GW (G0W0 from PBEsol) run on cubic diamond (carbon), +2% biaxial strain in the (001) plane finished: computed smallest direct gap = 6.782 eV; vs observed: unstrained C (diamond, Fd-3m): smallest direct gap 7.4 eV (298 K)
HSE06 run on LiGaS2 in Pna21 finished: computed direct gap E_g^dir = 4.30 eV; vs observed: band gap 3.93 eV (300 K, optical absorption)
r2SCAN run on sodium yttrium molybdate in P422, no. 89 finished: atomic volume = 12.5 Å³ per atom
r2SCAN+U+rVV10 fit to orders, mean field run on SrMn2O4 in Ama2, no. 40, transition: Néel finished: mean-field Néel temperature T_N from energy mapping = 129 K
r2SCAN run on MnFe2AlO4(OH)4 in P21, no. 4 finished: net magnetization = 0.00 Bohr magnetons per atom
r2SCAN run on LiSnF3 in R3m, no. 160 finished: net magnetization = 0.00 Bohr magnetons per atom
r2SCAN+rVV10 run on HgSn2Br6 in C2/m finished: computed energy gap = 2.10 eV
r2SCAN run on HfGe2O6 in P42/mnm, no. 136 finished: mass per unit volume = 7.45 g cm⁻³, energy above the lowest-energy combination of other phases = 104 meV atom⁻¹, cohesion energy = 5.85 eV per atom
PBEsol+DMFT at 600 K run on Mn7ThO12 in Im-3, double counting: following, kelvin: 600 finished: smaller of the magnetic-ion shares of the valence and conduction band edge states in DMFT, taken as 0 when no gap exists or a wide band sets it = 0.0 %, mean persistent Mn moment (DMFT) = 4.0 μB
PBEsol run on Tl2Hg3Se4 in C2/c, no. 15, compare: mixture finished: PBEsol equilibrium volume = 27.13 Å³ per atom, E_f (PBEsol) = -0.245 eV per atom; vs observed: volume 27.26 Å³/atom (293 K, diffraction)
r2SCAN run on Ti2RuAl in P4/mmm, no. 123 (remark: without LO-TO splitting) finished: ω_max(Γ) = 329 cm⁻¹
r2SCAN+rVV10, averaged at 300 K run on Bi3SI3 in P21/m, no. 11 finished: mean hole effective mass m_h* = 0.76 m_e
r2SCAN run on LuCuAl2 in Cmcm, no. 63 finished: net magnetization = 0.00 Bohr magnetons per atom
rev-vdW-DF2 run on WMoO6 in Pmc21, no. 26, nanosheet, 2 layers finished: cleavage energy = 0.32 J/m²
r2SCAN run on omega-phase titanium, +3% biaxial strain in the (10-10) plane, other dimensions held finished: lowest zone-center optical phonon frequency (negative if imaginary) = 120.0 cm⁻¹
PBE run on LaGe2TaO8 in I-4m2 finished: bulk modulus B = 161 GPa
r2SCAN run on ScOs2Sb in Fm-3m, no. 225 finished: computed energy gap = 0.00 eV
PBE run on Be7Se2Br10 in P1 finished: enthalpy of formation = -0.96 eV per atom
PBEsol run on zincblende SiGe, -1.6% biaxial strain in the (001) plane (remark: without LO-TO splitting) finished: ω_max(Γ) = 420 cm⁻¹; vs observed: Si0.5Ge0.5 (diamond-type random alloy, Fd-3m): highest zone-centre phonon 490 cm⁻¹ (film, 300 K, Raman scattering)
HSE06 run on high-pressure clinoenstatite (magnesium metasilicate) in C2/c, no. 15 finished: computed direct gap E_g^dir = 6.81 eV, mass per unit volume = 3.27 g cm⁻³, energy above the lowest-energy combination of other phases = 17 meV atom⁻¹; vs observed: MgSiO3 (enstatite, Pbca): band gap 8.8 eV (300 K, normal-incidence specular reflectance); MgSiO3 (orthorhombic): density 3.198 g/cm³ (single crystal, 298 K, X-ray density)
r2SCAN run on RbPdCrF6 in Imma, no. 74 finished: atomic volume = 15.7 Å³ per atom
LDA run on SnSSe in P63mc, no. 186, nanosheet, 2 layers finished: cleavage energy = 0.20 J/m²
r2SCAN run on ZrMn in Pm-3m, no spin finished: enthalpy of formation = 0.20 eV per atom
MS2 run on AlB3N4 in P-43m, no. 215 finished: computed smallest direct gap = 4.049 eV
r2SCAN run on NaLiCa2F6 in Cmc21, no. 36 finished: mass per unit volume = 2.81 g cm⁻³, energy above the lowest-energy combination of other phases = 66 meV atom⁻¹, cohesion energy = 4.91 eV per atom
r2SCAN+D4 run on KBa3 in Fm-3m, no. 225 (remark: doubtful: it includes the strain energy of another functional's geometry) finished: ΔH_mix from the Im-3m end members K and Ba = 119.3 meV atom⁻¹
r2SCAN run on CaTiGeO5 in Cc, no. 9 finished: mass per unit volume = 4.12 g cm⁻³, cohesion energy = 5.97 eV per atom
PBE run on Zr5VSb3 in P63/mcm, no. 193 finished: atomic volume = 21.2 Å³ per atom
r2SCAN+rVV10 run on InTa2S4 in R-3m finished: enthalpy of formation = -1.10 eV per atom
PBEsol run on wurtzite zinc sulfide, +2% biaxial strain in the (0001) plane finished: lowest zone-center optical phonon frequency (negative if imaginary) = 69.54 cm⁻¹, κ_l,avg (300 K) = 34.30 W/m·K, lattice contribution to the thermal conductivity normal to the c axis at room temperature = 34.62 W/m·K, c-axis lattice thermal conductivity at room temperature = 33.64 W/m·K, orientation-averaged phonon thermal conductivity at room temperature for isotopically pure material = 37.70 W/m·K; vs observed: unstrained ZnS (phase not stated): thermal conductivity 27 W/(m K) (grade ZnS(m)); unstrained ZnS (wurtzite, P63mc): thermal conductivity 27 W/(m K) (in the basal plane); unstrained ZnS (zincblende, F-43m): thermal conductivity 26.4 W/(m K) (273 K, mineral)
PBE run on Ta2Be in I4/mcm, no. 140 finished: density of states within about 0.2 eV of the Fermi energy = 0.675 states/eV per atom
PBEsol run on LaHg in R-3m, no. 166 finished: Debye temperature from elastic wave velocities = 140.7 K